| crystal | symmetry | method | phonon entropy Sph(50 K) [J/(mol K)] | phonon entropy Sph(100 K) [J/(mol K)] | phonon entropy Sph(200 K) [J/(mol K)] | phonon entropy Sph(298 K) [J/(mol K)] | phonon entropy Sph(600 K) [J/(mol K)] | phonon entropy Sph(1000 K) [J/(mol K)] | measured |
|---|---|---|---|---|---|---|---|---|---|
| orthorhombic Ag2SrSiS4 | I222 | r²SCAN | 50.4 | 116.8 | 215.2 | 284.0 | 415.2 | 515.2 | - |
| In7GeIrO8 | F-43m | r²SCAN | 42 | 134 | 303 | 435 | 704 | 913 | - |
| monoclinic BaNpP2O8 | C2/c | r²SCAN | 24 | 72 | 161 | 234 | 398 | 539 | - |
| Nd(OH)3 | P63/m | r²SCAN | 7.0 | 25.9 | 71.4 | 112.0 | 200.9 | 274.4 | standard entropy = 129.9 J/(mol K) (298.15 K, low-temperature calorimetry) |
| hexagonal calcium monophosphide (CaP) | P-62m | r²SCAN | 2.8 | 14.2 | 37.6 | 55.0 | 88.2 | 113.2 | - |
| CaMn(SeO4)2 | I-4m2 | r2SCAN+U | 22 | 76 | 176 | 258 | 432 | 576 | - |
| tetragonal AlPSe4 | P-42c | r2SCAN+rVV10 | 38.4 | 85.8 | 157.8 | 208.2 | 306.6 | 381.6 | - |
| CaGaB3O7 | Cmme | r²SCAN | 5 | 24 | 80 | 138 | 287 | 422 | - |
| monoclinic FeRb3S3 | P2_1/c | r2SCAN+rVV10 | 52.5 | 121.1 | 218.4 | 282.8 | 401.1 | 489.3 | - |
| triclinic C4H14MnN8O6 | P-1 | r2SCAN+rVV10 | 43 | 122 | 267 | 389 | 703 | 1010 | - |
| monoclinic SrSe2F10 | C2/c | r2SCAN+rVV10 | 36 | 105 | 231 | 332 | 536 | 697 | - |
| monoclinic Cu2LaF6 | C2/m | r²SCAN | 33.3 | 93.6 | 200.7 | 277.2 | 425.7 | 539.1 | - |
| monoclinic TaLi5O5 | C2/c | r²SCAN | 9 | 34 | 107 | 177 | 338 | 471 | - |
| rhombohedral tristrontium tungstate (Sr3WO6) | R-3 | r²SCAN | 18 | 63 | 155 | 229 | 383 | 506 | - |
| NaTl2CrF6 | Fm-3m | r2SCAN+U | 54 | 127 | 243 | 327 | 489 | 614 | - |
| tetragonal GaGeMoO6 | P4_2nm | r2SCAN+U | 3.6 | 23.4 | 81.0 | 137.7 | 267.3 | 375.3 | - |